First-principles data

In experiments on In5P2As3 (alloy, F-43m), the band gap is 0.79 eV (film, 77 K, photoluminescence). When In5P2As3 in I-4m2 is calculated with MGGAC, the calculated E$_{g}$ is 1.26 eV. When In$_{4}$Br$_{7}$ in C2/c, #15 is calculated with HSE06, the calculated E$_{g}$ is 2.83 eV. When MoSi$_{3}$C$_{4}$ in P3m1, #156 is calculated with HSE06, the calculated E$_{g}$ is 0.00 eV. We ran HSE06 on K2Li4Lu4O9 in C2/m and found that its calculated E$_{g}$ is 5.29 eV. When BaB$_{2}$S$_{4}$ in P2$_{1}$/c, #14 is calculated with HSE06, the calculated E$_{g}$ is 3.66 eV. We ran revPBE0 on HfZrCo2As2 in P-4m2 (on the lattice of HfZrIr2As2) and found that its calculated E$_{g}$ is 2.12 eV. We ran HSE06 on CuZnBi (110) in F$\bar{4}$3m, #216 (film thickness 4.4 Å) and found that its calculated E$_{g}$ is 0.00 eV. We ran HSE06 on La$_{2}$Ag$_{3}$Al$_{4}$Ge in P$\bar{4}$m2, #115 and found that its calculated E$_{g}$ is 0.00 eV.